First-principles data

formula	space group	case	method	remark	ω$_{max}$(Γ) [cm^-1]	observed
SrMg2Pd	Cmcm	-	DFT (r2SCAN)	without LO-TO splitting	248	-
L12 Ni3Co	Pm-3m	-	DFT-LDA	without LO-TO splitting	301	-
WPd$_{2}$Ni$_{2}$	C2/m	-	MACE-MPA-0 (machine-learned potential)	without LO-TO splitting	217	-
MgHg$_{5}$Se$_{6}$	R3	-	MACE-MPA-0 (machine-learned potential)	without LO-TO splitting	240	-
L12 Fe$_{3}$Ga	Pm-3m	shear strain of +3% between the [001] and [110] directions	hybrid DFT (HSE06)	without LO-TO splitting	300	-
HfTaNbCu	F-43m	-	SevenNet-l3i5 (machine-learned potential)	without LO-TO splitting	153	-
Na$_{2}$CdCl$_{4}$	Pbam	-	DFT (r2SCAN)	without LO-TO splitting	238	-
Sr$_{2}$HfAlO$_{6}$	Fm-3m	-	MACE-MPA-0 (machine-learned potential)	without LO-TO splitting	737	-
Ge$_{3}$(PO$_{4}$)F$_{3}$	R3	-	DFT (r2SCAN)	has imaginary modes; without LO-TO splitting	1033	-
BaSiP$_{2}$	I-42d	-	r2SCAN+rVV10	without LO-TO splitting	467	-
TiIr	Pnma	-	hybrid DFT (HSE06)	without LO-TO splitting	334	-
C$_{10}$H$_{6}$Cl$_{2}$N$_{2}$S$_{2}$	P-1	pressurized to 2 GPa	rVV10	without LO-TO splitting	3162	-
tetragonal BiCoO$_{3}$	P4mm	-	r2SCAN+U	without LO-TO splitting	715	-
SrSbH	R3m	-	PET-OMat-S (machine-learned potential)	without LO-TO splitting	1684	-
CaNi$_{2}$InZn$_{2}$	P-3m1	-	HSE03	without LO-TO splitting	197	-
C4HClN2S2	P21/c	at 1.5 GPa	rVV10	without LO-TO splitting	3083	-
ordered GeS$_{0.2}$Se$_{0.6}$Te$_{0.2}$	R3m	-	DFT (PBEsol)	without LO-TO splitting	236	-
LaTaN$_{2}$Te	P4mm	-	DFT (PBEsol)	without LO-TO splitting	556	-
4H-GaSe	-	-2% [11-20] uniaxial strain	CHGNet 0.3.0+D3(BJ) (machine-learned potential)	without LO-TO splitting	213	unstrained GaSe (hexagonal layered, epsilon or beta polytype, P-6m2): highest zone-centre phonon 308.5 cm⁻¹ (single crystal, Raman scattering)
Ba$_{5}$Sb$_{2}$OS	P4/mmm	-	DFT (PBEsol)	without LO-TO splitting	256	-
SrRhCoSi2	I-4m2	-	PET-OMat-S (machine-learned potential)	without LO-TO splitting	388	-
Ca$_{3}$Co(CN)$_{3}$	P6$_{3}$/m	-	DFT (r2SCAN)	without LO-TO splitting	1798	-
Cd4BeSe2Te3	Imm2	-	hybrid DFT (HSE06)	without LO-TO splitting	441	-
ordered Ba$_{3}$Mg$_{0.5}$Zn$_{0.5}$Se$_{4}$	R32	-	hybrid DFT (HSE06)	without LO-TO splitting	369	-
C$_{18}$H$_{14}$MnN$_{8}$O$_{4}$	P-1	-	r2SCAN+rVV10	without LO-TO splitting	3512	-
CrMn$_{2}$Ga	Fm-3m	-	DFT (PBEsol)	doubtful; without LO-TO splitting	282	-
CaSnSeO$_{6}$	P312	-	DFT (r2SCAN)	without LO-TO splitting	681	-
HfNI	R-3m	-	r2SCAN+rVV10	without LO-TO splitting	616	-
InNbF6	Fm-3m	-	DFT (PBEsol)	without LO-TO splitting	658	-
CdIn$_{4}$Sb$_{4}$Se	R3m	-	r2SCAN+rVV10	without LO-TO splitting	205	-
VCu6In	P4/mmm	-	DFT (PBEsol)	not the ground state; without LO-TO splitting	257	-
Ag2ZnF5	Cc	-	DFT (r2SCAN)	has imaginary modes; without LO-TO splitting	506	-